DFT results

Formula; Space group; System; measured; Theory; Remark; Result
rhombohedral Sc4Pt3Sn; R-3m, rhombohedral; -; -; r2SCAN; -; formation energy per atom -1.11 eV/atom
monoclinic CuNbO3; P21/c, monoclinic; -; "CuNbO3 (C2/m): smallest direct gap 2.09 eV (powder, diffuse reflectance); CuNbO3 (monoclinic, C2/m): band gap 2.0 eV"; HSE06; -; "calculated direct gap Eg^dir 1.99 eV; calculated band gap with SOC 1.81 eV"
dolomite-type MgSn(BO3)2; -; N_O center; -; r²SCAN with HSE06 band edges; -; "zero-phonon transition energy for hole capture by the q = -1 defect 3.32 eV; lattice relaxation energy for hole capture by the -1 charge state 1.14 eV; average phonon energy for hole capture in charge state -1 98 meV; HR factor S, lower limit (h⁺ capture, charge state -1) 11.6; classical hole capture barrier from the configuration coordinate diagram (initial charge -1) 1.04 eV; vertical emission energy for radiative hole capture by the -1 state 2.18 eV"
triclinic C16H13N3O2; P-1, triclinic; -; -; r²SCAN+rVV10; -; "DOS effective mass md* of the conduction band 10 m_0; NC (300 K) 8.5e+20 cm^-3; E_CB2 − E_CB1 0.08 eV; hole mass 17 m_0; hole DOS mass mdh 13 m_0; Nv at room temperature 1.2e+21 cm^-3"
Ni2ZnGe; Fm-3m; (100) surface, ending in half a plane of ZnGe over 2 Ni; -; r2SCAN; -; work function Φ 4.36 eV
tetragonal Sr2OTe; P4/nmm, tetragonal; 600 K; -; r²SCAN+rVV10; -; "cutoff frequency for 50% of the phonon heat transport 57 cm^-1; cutoff frequency for 90% of the phonon heat transport 157 cm^-1"
monoclinic BaCuHgF6; C2, monoclinic; -; -; r2SCAN; -; conduction-band effective mass 16.00 m_0
orthorhombic Sr2ZnSb2; Ibam, orthorhombic; -; -; r²SCAN+rVV10; -; "shear modulus 23.5 GPa; elastic modulus (E) 59.2 GPa; Poisson ratio (ν) 0.26; density ρ 5.11 g/cc; K 41.5 GPa; AU 0.19"
moganite-type aluminium orthophosphate; -; 600 K; -; r2SCAN; -; phonon frequency at 50% of cumulative κ_lat (grain size 100 nm) 69 cm^-1
SnRu2Se4; P1; -; -; r²SCAN+rVV10; -; "density ρ 7.72 g/cc; energy above the lowest-energy combination of other phases 183 meV per atom; cohesive energy per atom 4.27 eV/atom"
Sc6Ni2Pt; Immm; -; -; r2SCAN; -; "reflectance at a wavelength of 450 nm 49 %; reflectance at a wavelength of 550 nm 55 %; reflectance at a wavelength of 633 nm 57 %; reflectance at a wavelength of 650 nm 57 %"
Ba4Bi3MgO12; Im-3m; -; -; r2SCAN; -; compression modulus 118 GPa
orthorhombic Cu2CdSiTe2Se2; Fmm2, orthorhombic; In_Cd center; -; r²SCAN+rVV10 with HSE06 band edges; -; "zero-phonon transition energy for hole capture by the q = 0 defect 1.03 eV; lattice relaxation energy for hole capture by the 0 charge state 0.34 eV; average phonon energy for hole capture in charge state 0 20 meV; HR factor S, lower limit (h⁺ capture, charge state 0) 17.6; classical hole capture barrier from the configuration coordinate diagram (initial charge 0) 0.34 eV; vertical emission energy for radiative hole capture by the 0 state 0.68 eV"
trigonal Na2CdSTe; P3m1, trigonal; -; -; PBEsol; -; "lattice parameter along the a axis 4.566 angstrom; lattice parameter c 7.149 angstrom; density ρ 4.091 g/cc; mean nearest-neighbor separation 2.725 angstrom"
Ca3Ga2O6; I4/mmm; (001) surface, ending in O over Ca, from the bulk band edges; -; r2SCAN; -; surface ionization energy 4.87 eV
hexagonal Ti4C2AsTe; P-6m2, hexagonal; -; -; r2SCAN; -; atomic volume 14.2 A^3/atom
cubic CdZn; Pm-3m, cubic; -; -; PBEsol+D3(BJ); -; density of states N(E) averaged over approximately EF ± 0.2 eV 0.369 states/eV per atom
monoclinic Ba3Pt7Sn2; C2/m, monoclinic; C_i× center, 36 atoms per supercell, pure elements as reference; -; MACE-MPA-0 (machine-learned potential); -; formation energy 1.50 eV
Ca4TbO(BO3)3; Cm; at 300 K; -; r2SCAN; -; cubic force at classical thermal amplitudes (% of harmonic) 14
triclinic SrInSe2; P1, triclinic; -; -; r²SCAN+rVV10; -; "average partial charge on strontium by Bader partitioning 1.52 e; average partial charge on indium by Bader partitioning 0.79 e; average partial charge on selenium by Bader partitioning -1.15 e"
Zr2TiHfO8; C222; -; -; r2SCAN; -; "density ρ 5.496 g/cc; mean nearest-neighbor separation 2.010 angstrom; lattice parameter along the a axis 5.575 angstrom; length of lattice vector b 10.43 angstrom; lattice parameter c 5.582 angstrom; average Hf-site bond length (6 nearest neighbors) 2.080 angstrom"
zircon-type hafnium(IV) silicate; -; V_Si-F_O complex; -; HSE06; F_O–v_Si can rearrange into a lower defect; "metastable charge-state transition level (−/2−) referenced to the VBM 2.53 eV; metastable charge-state transition level (−/2−) under the CBM 4.71 eV; metastable charge-state transition level (2−/3−) referenced to the VBM 2.77 eV; metastable charge-state transition level (2−/3−) under the CBM 4.47 eV"
monoclinic MnCrF5; C2/c, monoclinic; -; -; HSE06; -; "κ-weighted median phonon MFP (HSE06, BTE, 300 K) 2.4 nm; relative contribution of four-phonon processes to the scattering of heat-carrying modes at room temperature, from the Boltzmann transport equation with HSE06 25.3 %; κL enhancement of the isotopically pure crystal over natural abundance at room temperature in HSE06 0.06 %"
cubic Cs2NaIrO6; Fm-3m, cubic; -; -; MACE-MPA-0+D3(BJ) (machine-learned potential); -; atomic volume 16.8 A^3/atom
hexagonal Sc7Rh3; P63mc, hexagonal; -; -; r2SCAN; -; "Sc 3d PDOS at EF (states/eV/Sc atom) 0.70; Rh 4d PDOS at EF (states/eV/Rh atom) 0.13"
Ti4BN2; Cmcm; -; -; r2SCAN; -; "electron–phonon coupling constant λ 0.31; Σλ_ν/λ for the three lowest phonon branches (ν = 1–3) 18 %; SC transition temperature (Tc) 0.00 K; anisotropic superconducting transition temperature 0.00 K; electronic specific heat coefficient γ including electron-phonon enhancement 7.3 mJ/(K² mol of formula units); DOS at EF summed over both spin channels 0.34 per eV per atom"
orthorhombic Rh5PdGa6; Immm, orthorhombic; -; -; r2SCAN; -; "per-atom electron population of the occupied Ga(4p) states 2.0; occupied Ga 4p band centre relative to EF -4.86 eV"
orthorhombic ScSbSe3; Pnma, orthorhombic; -; -; r²SCAN+rVV10; -; formation energy per atom -1.13 eV/atom
GaN (gallium mononitride); -; Si_Ga-Ca_Ga complex; -; HSE06; -; "net magnetic moment of the defect with charge +1 1 μ_B; net magnetic moment of the defect with charge 0 0 μ_B"
monoclinic SrCe(PO4)2; C2/m, monoclinic; -; -; r²SCAN shifted to the HSE06 gap; -; "E_onset (direct absorption, α = 1/μm) 3.26 eV; calculated absorption onset energy minus bandgap 0.16 eV; E_onset (direct absorption, α = 10/μm) 3.38 eV; direct absorption coefficient at 589 nm 0.00 per μm; ideal PCE at 0.5 μm absorber thickness (direct transitions only) 2.5 %"
tetragonal Fe4Al4Ge; P4/m, tetragonal; double counting: fixed, bands: pbesol, kelvin: 600; -; PBEsol+DMFT at 600 K with a fixed double counting; -; share of the density of states projected onto magnetic ions at the poorer gap edge in dynamical mean-field theory (0 if there is no gap or a wide band sets it) 0.00 %
La5Rh2Ga5; C2/m; -; -; r2SCAN; -; "average partial charge on lanthanum by Bader partitioning 1.27 e; average partial charge on rhodium by Bader partitioning -1.24 e; average partial charge on gallium by Bader partitioning -0.78 e"